First-principles data

Compound; Space group; System; experiment; Theory; Remark; Result
Pt2Mo-type VNi2; Immm; -; volume 11.57 Å³/atom (diffraction); DFT (LDA); -; volume 11 Å³ per atom
Sn2Na2O3; No. 26; -; -; hybrid DFT (HSE06); -; computed band gap 1.2 eV
IrLi3O4; No. 12; -; -; DFT (r2SCAN); -; volume 9 Å³ per atom
W2Ge3; No. 139; -; -; DFT (PBEsol); without LO-TO splitting; highest zone-center phonon frequency 230 cm⁻¹
AuMgCsSe2; No. 66; -; -; DFT (r2SCAN); -; "density 5.56 g/cm³; energy above competing phases 6 meV/atom; cohesive energy 3.32 eV/atom"
Zr2Np3Si4; No. 14; -; -; DFT (r2SCAN); -; "largest atomic moment 3.78 μB; magnetisation 0.87 T; size of the spin polarisation at Fermi level 7 %; lead of parallel spins over the best other order 22 meV per magnetic atom"
Nb4Ba3RaO14; No. 4; -; -; r2SCAN, an upper bound; -; "depth of the polar well 7.1 meV per atom; barrier to reversing the polarisation 7.1 meV per atom"
MnCsCl3; No. 194; -; -; r2SCAN+U; -; "largest atomic moment 4.49 μB; magnetisation 0.00 T; lead of parallel spins over the best other order -24.5 meV per magnetic atom"
rock-salt SrSe; Fm-3m; +3% biaxial strain in the (001) plane; unstrained SrSe (Fm-3m): volume 30.23 Å³/atom (diffraction); DFT (r2SCAN); -; volume 33 Å³ per atom
LiMnCrCl6; R3; -; -; DFT (PBE); -; "density 2.75 g/cm³; energy above competing phases 37 meV/atom; cohesive energy 3.30 eV/atom"
CuInI2; I4/mcm; -; -; r2SCAN+rVV10; -; net magnetic moment 0.0 μB per atom
AlRuNi; No. 156; -; -; DFT (PBEsol); -; "density of states within about 0.2 eV of the Fermi level 0.930 states/eV per atom; mean Fermi velocity 2.420 10⁵ m/s; shear modulus (Hill average) 94.58 GPa; Young's modulus (Hill average) 247.2 GPa; elastic constant C11 353.7 GPa; elastic constant C12 151.9 GPa"
Mn3Co2LiO8; No. 8; -; -; DFT (r2SCAN); -; volume 10 Å³ per atom
AlFe2Nb; No. 225; lattice fixed to that of NbRu2Al; -; DFT (LDA); -; net magnetic moment 0.0 μB per atom
AgTlTe; No. 62; -; -; r2SCAN with spin-orbit coupling; -; band gap with spin-orbit coupling in r2SCAN 0.64 eV
NiLiO2; No. 12; -; NiLiO2 (R-3m): density 4.8 g/cm³; DFT (r2SCAN); -; "density 4.89 g/cm³; energy above competing phases 18 meV/atom; cohesive energy 4.52 eV/atom"
ThMnO3; No. 62; -; -; a study of an altermagnet's splitting in HSE06 (with r2SCAN+U's k-mesh correction); from a coarse k-mesh; mean altermagnetic splitting in HSE06 0.009 eV
Rh6Nb2B; No. 139; -; -; DFT (r2SCAN); -; formation energy -0.6 eV per atom
alpha2-AlTi3; -; -; a = 5.78, c = 4.63 Å (DO19), density 4.2 g/cm³; DFT (PBEsol); -; "lattice constant a 5.682 Å; lattice constant c 4.605 Å; density 4.401 g/cm³; mean distance to the nearest neighbour 2.796 Å; mean distance from Al to its 12 nearest neighbours 2.826 Å"
Tl2ZnS4; P21/m; -; -; r2SCAN+rVV10; -; net magnetic moment 0.0 μB per atom
Na2RuPdAs2; P4/nmm; -; -; DFT (r2SCAN); -; formation energy -0.5 eV per atom
Pd4K2As2F; No. 166; -; -; DFT (r2SCAN); -; net magnetic moment 0.0 μB per atom
ZnBiO2Br; No. 99; -; -; r2SCAN+rVV10; -; "density 6.84 g/cm³; energy above competing phases 53 meV/atom"
CuB3As2S2; No. 31; -; -; DFT (r2SCAN); -; "density 4.59 g/cm³; cohesive energy 4.30 eV/atom"